Calculated properties

YTh2TaO8 (space group P2/c) | HSE | magnetic moment: 0.0 μB/atom
trigonal F6 In1 K2 Li1 (space group P-3m1) | PBE0 | magnetic moment: 0.0 μB/atom
orthorhombic F6 Na2 Ti1 (space group Fddd) | r²SCAN | volume: 13 Å³/atom [experiment: F6 Na2 Ti1 (P-3m1): volume = 13.93 Å³/atom (diffraction)]
zincblende AlAs (space group F-43m) | rVV10 | hole mass (harmonic mean over directions): 0.208 m_e
orthorhombic Cs1 I3 Pb1 (space group Cmcm) | r2SCAN+rVV10 | static dielectric constant: 16
cubic Cu2 O1 (space group Pn-3m), +1.5% uniaxial strain parallel to [001] | r²SCAN | energy relative to the unstrained cell: 0.740 meV/atom | uniaxial stress, positive in tension: 0.526 GPa
cubic Cu3 Mn4 O12 Sr1 (space group Im-3) | derived from a Pourbaix diagram (r2SCAN, with tabulated energies of ions and oxides) | largest driving force per Mn atom to decompose in water at pH 14 from 0.6 to 1.5 V: 0.71 eV
monoclinic As2 Ga4 P3 Tl1 (space group C2) | r2SCAN+rVV10 | volume: 22 Å³/atom
orthorhombic B4 Fe4 Zn1 (space group Pmmn) | PBEsol, at 300 K with vibrations | volume at 300 K with vibrations by PBEsol: 8.46 Å³ per atom
AuIn2 (space group Fm-3m), +2% biaxial strain in the (111) plane | GGA-PBEsol (remark: without LO-TO splitting) | highest zone-center phonon: 121 cm-1
monoclinic Ba1 Bi2 O4 (space group C2/m) | r²SCAN | electron effective mass: 1.51 m_e
monoclinic Al1 As2 Ga2 P1 (space group Pm), (001) in-plane biaxial strain of +2% | HSE06@PBE | calculated smallest direct gap: 1.681 eV
tetragonal Br2 Fr2 I4 Po1 (space group I4/mmm) | r2SCAN+rVV10 | formation energy: -1.1 eV/atom
CuTh2(PO4)3 (space group C2/c) | r²SCAN | calculated band gap: 3.4 eV
trigonal Al2 As2 In1 P1 (space group P3m1) | PBEsol+D3(BJ) (remark: doubtful) | electron effective mass: 0.34 m_e
rhombohedral P3 Sn1 (space group R-3m) | PBEsol, Reuss's bound at 300 K | Reuss bulk modulus at 300 K by PBEsol: 43.9 GPa
tetragonal As2 La2 Sc1 (space group P4/mbm) | a learned potential, on a structure that the potential relaxed and DFT didn't | volume by a learned potential, on a structure that it relaxed and DFT didn't: 25.46 Å³ per atom | formation energy by a learned potential, on a structure that it relaxed and DFT didn't: -1.331 eV per atom | energy above rivals by a learned potential, on a structure that it relaxed and DFT didn't: 77 meV per atom
Rb2NaGaF6 (space group Fm-3m) | HSE | calculated band gap: 8.7 eV
orthorhombic Cu2 Ta1 Ti1 (space group Pmmm) | PET-OMat-S (machine-learned potential) | lowest optical phonon at the zone centre (negative if imaginary): 101.5 cm⁻¹
tetragonal ordered ZnS0.5Te0.5 (space group P-4m2) | GGA-PBEsol | elastic constant C33: 84.32 GPa | elastic constant C44: 36.08 GPa | Poisson's ratio (Hill average): 0.307 | longitudinal speed of sound in a polycrystal: 4.388 km/s | transverse speed of sound in a polycrystal: 2.318 km/s | elastic Debye temperature: 269.9 K
LaB3O6 (space group C2/c) | r2SCAN+rVV10, harmonic | lowest optical phonon at Γ (negative if imaginary) by r2SCAN: 109 cm⁻¹ | highest phonon at Γ without the LO shift by r2SCAN: 1424 cm⁻¹ | lowest phonon among the waves that double the cell (negative if imaginary) by r2SCAN: 58 cm⁻¹ | most imaginary phonon (negative, or 0 if there is none) by r2SCAN: 0 cm⁻¹ | top of the phonon spectrum by r2SCAN: 1559 cm⁻¹ | mean phonon frequency by r2SCAN: 597 cm⁻¹
rhombohedral Au1 Cd1 Sn3 (space group R-3m) | GGA-PBEsol | density: 7.70 g/cm³ | states at Fermi level: 0.28 per eV per atom
tetragonal ordered Li3Sb0.5As0.5 (space group I41/amd) | r²SCAN | density: 3.10 g/cm³ | energy above competing phases: 26 meV/atom | cohesive energy: 2.62 eV/atom
trigonal ordered Sc0.5In0.5N (space group P3m1), (0001) biaxial strain, ε_∥ = +3.6%, ε_⊥ = 0 | GGA-PBE | energy relative to the unstrained cell: 35.84 meV/atom | mean in-plane stress, positive in tension: 9.799 GPa
rhombohedral ordered InSe0.5S0.5 (space group R3m), 2D form, 2 monolayers | PBE+D3(BJ) | cleavage energy: 0.3 J/m2
IrPt (space group R-3m) | r²SCAN | volume: 15 Å³/atom
orthorhombic Ba1 O4 Pt2 (space group Pnma), temperature: 300 | Boltzmann equation in PET-MAD, on a structure that the potential relaxed and DFT didn't | share of the lattice thermal conductivity that is tunnelling between modes at 300 K by the Boltzmann equation in a learned potential: 2 % | share of the heat-carrying phonons' scattering that is by four-phonon collisions at 300 K by the Boltzmann equation in a learned potential: 4 % | free path beyond which half of the heat is carried at 300 K by the Boltzmann equation in a learned potential: 22.1 nm
rock-salt NaBr (space group Fm-3m), +1% uniaxial strain along [001] | GGA-PBE | static dielectric constant: 7 [experiment: unstrained NaBr (NaCl structure, Fm-3m): static permittivity = 5.99]
rutile IrO2, (001) in-plane biaxial strain of -2.4% | GGA-PBEsol | resistivity from phonons at 300 K (in the basal plane): 6.348 μΩ cm | resistivity from phonons at 300 K (along c): 9.661 μΩ cm | electron-phonon coupling constant λ: 0.151 | electrons' mean free path at 300 K: 17.90 nm [experiment: unstrained IrO2 (rutile, P42/mnm): resistivity = 28 μΩ cm (single crystal, in the basal plane, 300 K, resistivity), resistivity = 49 μΩ cm (single crystal, along c, 300 K, resistivity)]
Fe2P (space group P-62m) | r²SCAN | volume: 11 Å³/atom [experiment: volume = 11.42 Å³/atom (85 K, diffraction)]
trigonal Bi1 Li1 Sb2 (space group P-3m1) | GGA-PBEsol | volume: 26 Å³/atom
α-Pt2Si | anisotropic Eliashberg theory in PBEsol | superconducting temperature by anisotropic Eliashberg theory: 0.3 K